DFT-HSE06 gives Fe2Al in P-3m1 a net spin moment of 1.75 Bohr magnetons per atom.
DFT-r2SCAN predicts that the (331) surface of Pd7Ga in Fm-3m has a specific surface energy of 1.65 J/m^2.
G0W0 from r2SCAN (with r2SCAN's spin-orbit coupling added) predicts that Zn2Si2AsP3 in C2 has a theoretical direct QP gap (G₀W₀+SOC) of 2.01 eV and a theoretical energy difference between the lowest direct and fundamental quasiparticle gaps (G₀W₀ including spin–orbit coupling) of 0.00 eV.
DFT-r2SCAN gives CeY2UO8 in Pmmm a Bader volume averaged over Ce sites of 14.9 Å^3, a Bader volume averaged over Y sites of 11.8 Å^3, a Bader volume averaged over U sites of 13.7 Å^3 and a Bader volume averaged over O sites of 12.5 Å^3.
DFT-r2SCAN predicts that La2YRh4Sb3 in P-4m2 has a density of states at the Fermi level with spin-orbit coupling of 0.62 per eV per atom.
HISS gives Sr2Bi2O5 in Pnma (structure relaxed at the r²SCAN level) a theoretical minimum vertical gap between the valence and conduction bands of 3.65 eV.
r2SCAN+U shifted to the HSE06 gap predicts that Na3Yb2CrO6 in C2/m has a refractive index in the long-wavelength limit of 1.77, an ε∞ of 3.14, a n(589 nm) of 1.79, a Δn (long-wavelength limit) of 0.099, a birefringence at 589 nm of 0.105 and an Abbe number (νd) of 55.
DFT-HSE06 gives a La vacancy defect (VLa) in LaSb3Te6 in P21/m a (0/-) defect level above the top of the valence band of 0.00 eV, a (0/-) defect level below the bottom of the conduction band of 0.83 eV, a (-/3-) defect level above the top of the valence band of 0.28 eV and a (-/3-) defect level below the bottom of the conduction band of 0.56 eV.
DFT-r2SCAN predicts that rock-salt MgS in Fm-3m has a largest eigenvalue of κ_lat (r2SCAN, phonon BTE, T = 300 K) of 16.96 W/m·K.
r2SCAN with HSE06 band edges gives a Cd vacancy defect (VCd) in Mg5CdS6 in C2/m (remark: further charges may be stable) a (4+/2+) defect level above the top of the valence band of 0.09 eV, a (4+/2+) defect level below the bottom of the conduction band of 2.98 eV, a (2+/2-) defect level above the top of the valence band of 0.58 eV and a (2+/2-) defect level below the bottom of the conduction band of 2.48 eV.
r2SCAN+rVV10 gives Ca3AsP in P21/c a vibrational Helmholtz energy A_vib at 50 K of 32 meV per atom, a vibrational Helmholtz energy A_vib at 100 K of 29 meV per atom, a vibrational Helmholtz energy A_vib at 200 K of 11 meV per atom, a vibrational Helmholtz energy A_vib at 298 K of -18 meV per atom, a vibrational Helmholtz energy A_vib at 600 K of -148 meV per atom and a vibrational Helmholtz energy A_vib at 1000 K of -380 meV per atom.
DFT-r2SCAN gives a Fe2AlSi(111) slab in Pm-3m (terminated by Fe over AlSi3) an E_vac − EF of 4.51 eV.
r2SCAN+rVV10 predicts that thallium(I) fluoride in Pbcm has a specific heat cv at 298 K of 0.215 kJ/(kg K).
r2SCAN+U+rVV10 gives AgMnBr5 in P1 an average electron effective mass of 17.00 m0.
DFT-r2SCAN gives TbPdSb2 in P4/nmm a Fermi-level DOS projected onto Tb 5d orbitals (per eV per Tb atom) of 0.58, a Fermi-level DOS projected onto Pd 4d orbitals (per eV per Pd atom) of 0.43, a Fermi-level DOS projected onto Sb 5s orbitals (per eV per Sb atom) of 0.033 and a Fermi-level DOS projected onto Sb 5p orbitals (per eV per Sb atom) of 0.51.
DFT-r2SCAN predicts that LaNiRhGaSb in P4/nmm has a D_calc of 8.30 g cm⁻³.
DFT-r2SCAN predicts that CeIrSi3 in I4mm has a Si 3p PDOS per atom integrated over occupied states of 2.6 and a band center ε_3p − EF of occupied Si states of -4.14 eV.
r2SCAN+rVV10 gives Y3Sb2Se in P-3m1 a nearest-neighbour bond length d(Y–Se) of 2.97 Å and a nearest-neighbour bond length d(Y–Sb) of 3.03 Å.
DFT-r2SCAN predicts that Zr2GeSb in R-3m has a N(EF) of 0.50 per eV per atom.
When KSb (P21/c) is measured, a = 7.156, b = 6.917, c = 13.355 Å (diffraction, on the paper's own axes). AM05 predicts that KSb in P21/c has a lattice parameter along the a axis of 7.211 Å, a unit-cell parameter b of 7.010 Å, a lattice parameter c of 13.427 Å and a lattice angle β of 114.73 deg.
DFT-HSE06 gives Au in an interstitial position (Au_i) in amorphous TiO2 (averaged over sites) (remark: this method failed its lab check; a learned potential made the glass) an Anderson effective correlation energy U for the +2 charge state of -0.32 eV.
DFT-r2SCAN gives germania in P21/c an average electron effective mass of 0.52 m0.
DFT-r2SCAN predicts that Zr3Ti3Ge2Si in P-62m has an electric field gradient (EFG) Vzz at zirconium nuclei of -3.24 ×10²¹ V/m², an asymmetry parameter of the electric field gradient at Zr of 0.52, a size of the Zr NMR quadrupolar coupling CQ of 13.8 MHz, a highest nuclear quadrupole resonance frequency of zirconium of 3.94 MHz, an electric field gradient (EFG) Vzz at titanium nuclei of 2.02 ×10²¹ V/m² and an asymmetry parameter of the electric field gradient at Ti of 0.81.
PET-MAD-S 1.6 (machine-learned potential) predicts that TlInSeCl6 in I-4 has an enthalpy of formation of -0.77 eV atom⁻¹.
DFT-HSE06 predicts that Li3PtSc3O8 in R-3m has a theoretical energy gap of 3.96 eV.
r2SCAN+rVV10 predicts that Cs5NaCl6 in C2/m has a mean net atomic charge of Cs from Bader analysis of 0.85 e, a mean net atomic charge of Na from Bader analysis of 0.90 e and a mean net atomic charge of Cl from Bader analysis of -0.86 e.
sX-LDA predicts that Sn substituting for Si in Cu2ZnSiSe2Te2 in Fmm2 (1 in 4) has a theoretical maximum gap around the Fermi energy of 0.574 eV and a theoretical energy gap between occupied and unoccupied states of 0.574 eV.
a fit to the RPA's screening (on r2SCAN's bands) predicts that tetragonal silver thiogallate has a screening wavenumber of 1.27 Å⁻¹.
DFT-r2SCAN predicts that the (10-11) surface of BaZnGa in P-6m2 has a specific surface energy of 0.59 J/m^2.
DFT-r2SCAN gives Rh replacing Al (RhAl) in amorphous Al2HfO5 (averaged over sites) (remark: the same calculation in HSE06 failed its lab check; a learned potential made the glass) a (+/0) defect level above the top of the valence band of 0.90 eV, a (0/-) defect level above the top of the valence band of 2.25 eV and a (-/2-) defect level above the top of the valence band of 3.35 eV.
DFT-HSE06 predicts that BaAg5S4 in P-1 has a theoretical single-spin-channel band gap of 2.56 eV.
DFT-r2SCAN predicts that ZnCr2Se2S2 in F-43m has a mean net atomic charge of Zn from Bader analysis of 0.91 e, a mean net atomic charge of Cr from Bader analysis of 1.36 e, a mean net atomic charge of Se from Bader analysis of -0.81 e and a mean net atomic charge of S from Bader analysis of -1.00 e.